At the r2SCAN+rVV10 level, monoclinic HgC4N2H4Br2 in No. 12 shows an absolute value of the nuclear quadrupole coupling constant of bromine of 144 MHz and a maximum bromine nuclear quadrupole resonance (NQR) frequency of 72.7 MHz.

At the r²SCAN level, rhombohedral CuPO3 in No. 148 shows a density of 3.08 g/cc.

At the r2SCAN+rVV10 level, rhombohedral CdCs4Sb2 in No. 166 shows an electron eff. mass (ab plane) of 0.30 m0 and an electron effective mass along c of 0.26 m0.

At the HSE level, monoclinic CdPbSrO4 in No. 10 shows a computed E_g^dir of 2.36 eV, a computed band gap with SOC of 2.14 eV, a density of 7.76 g/cc and a formation energy with respect to competing phases of 18 meV/atom.

At the r²SCAN level, tetragonal IrCaGe3 in No. 107 shows a bulk modulus K of 99 GPa.

At the r2SCAN+rVV10 level, Rb3TaTe3Se in R3m shows a magnetization M of 0.00 μB/atom.

According to r²SCAN, cubic RuBi12O20 in No. 197 has a powder d_eff of 18.1 pm/V, a largest second-harmonic generation d coefficient for all-parallel polarisations of 24.7 pm/V, a refractive index n of 2.538 and a Miller coefficient of 0.112 pm/V.

According to r2SCAN+rVV10 with HSE06 band edges, S(i) in monoclinic Sb2S3 (antimony(III) sulfide) in No. 12 (at the chemical potential limit most favorable to the defect) (remark: further charges may be stable) has a ΔH_f (E_F = E_VBM + E_g/2) of 1.16 eV.

At the r2SCAN+rVV10 level, the Sb(0001)–BeAl2O4(101) interface (remark: this method failed a lab check: a work of adhesion's change between two substrates) shows a work of interfacial separation per unit area of 0.37 J m⁻², an effective work of adhesion min(W_sep, 2γ_metal) of 0.37 J m⁻² and an equilibrium contact angle of 77 °.

According to r2SCAN+rVV10 shifted to the HSE06 gap, monoclinic LaNaI4 in No. 10 has a RI (long-wavelength limit) of 2.01, a high-frequency dielectric constant of 4.02, an optical constant n at 589 nm of 2.09, a zero-frequency electronic birefringence Δn(0) of 0.069, a birefringence at 589 nm of 0.085 and a V_d of 16.

According to r2SCAN with HSE06's shift, Hf0.72La0.2Al0.08O1.86 glass (remark: a learned potential made the glass) has a computed E_Tauc of 5.583 eV and an index of refraction (n) for 633 nm light of 2.039.

At the r2SCAN with spin–orbit coupling level, holes in In5SnSb3Te in P1 (remark: The undoped crystal's own electrons and holes change the coefficient by 10 μV/K or more up to 10¹⁹ per cm³ at 300 K, up to 10¹⁹ at 600 K and up to 10²⁰ at 900 K, and the second set's often at heavier doping and lower temperature too. Those values, of which some even have their sign reversed, hang on the gap, and on giving electrons and holes the same relaxation time. r2SCAN usually makes a gap too narrow. HSE06 gives these bands a gap of 0.12 eV) shows a peak relaxation-time-normalized power factor at 600 K with S at least 100 μV K⁻¹ in absolute value of 14 ×10¹⁰ W/(m K² s).

At the r2SCAN shifted to the HSE06 gap level, rhombohedral RhCaSr3O6 in No. 167 shows an index of refraction at 589 nm for light polarized perpendicular to the c-axis of 0.75 and a refractive index for 589 nm light polarised parallel to the c-axis of 1.12.

According to r²SCAN, tetragonal Ni2ZrP2 in No. 139 has a V_zz(Zr) of -2.20 ×10²¹ V/m², a η of the EFG at Zr of 0.00, an absolute value of the nuclear quadrupole coupling constant of zirconium of 9.38 MHz, a maximum zirconium nuclear quadrupole resonance (NQR) frequency of 2.81 MHz, a V_zz(Ni) of 1.60 ×10²¹ V/m² and a η of the EFG at Ni of 0.00.

At the r2SCAN+rVV10 level, Zn3TeSe2O4 in P21 shows a magnetization M of 0.00 μB/atom.

At the AM05 level, tetragonal Zn2CuMgSe4 in No. 121 (uniaxial [100] strain of +2%, laterally clamped) shows a computed energy band gap of 0.00 eV.

At the r²SCAN level, orthorhombic MnNbGe in No. 62 shows a m(Nb) of -0.33 μB, a m(Mn) of 2.79 μB and a m(Ge) of -0.05 μB.

According to r2SCAN with spin–orbit coupling, hexagonal GaPtMn in No. 189 has a spin part of the magnetisation of 1.04 T. When GaPtMn (P63/mmc) is measured, the saturation moment per atom is 1.1 μB (single crystal, 2 K, SQUID-VSM magnetometry).

At the HSE level, tetragonal Zn2ThAcSiAsO2 in No. 99 shows a computed E_g^dir of 0.10 eV, a density of 8.09 g/cc and a formation energy with respect to competing phases of 81 meV/atom.

At the r²SCAN level, monoclinic Np2ScBa3O9 in No. 8 shows a saturation magnetization of 0.049 T.

At the r2SCAN+U level, Sr3PbNiO6 in R-3c shows a shear modulus of elasticity of 60.3 GPa, a modulus of elasticity of 153 GPa, a Poisson ratio of 0.27, a density of 6.70 g/cc, a bulk modulus of elasticity of 110 GPa and an elastic anisotropy index Aᵁ of 0.41.

According to r2SCAN+rVV10, Si0.6La0.18Al0.12Ti0.1O1.85 glass (remark: a learned potential made the glass) has a density of 3.312 g/cc, a modulus of elasticity of 73.634 GPa, an avg. CN of cations of 4.742, an average bond length d_avg of 1.932 Å and a formation energy of -3.172 eV/atom.

At the r2SCAN+rVV10 with HSE06 band edges level, the AlGaAs2(001) [zincblende (100)]/ZnSiAs2(100) interface, fit 4 (remark: not checked against measurements) shows a band offset VBM(film) − VBM(substrate) of -0.14 eV and a band offset CBM(film) − CBM(substrate) of -0.08 eV.

At the r²SCAN level, tetragonal CaSb2O4 in No. 135 shows a hole effective mass in the ab plane of 2.0 m0 and a hole eff. mass (c direction) of 1.5 m0.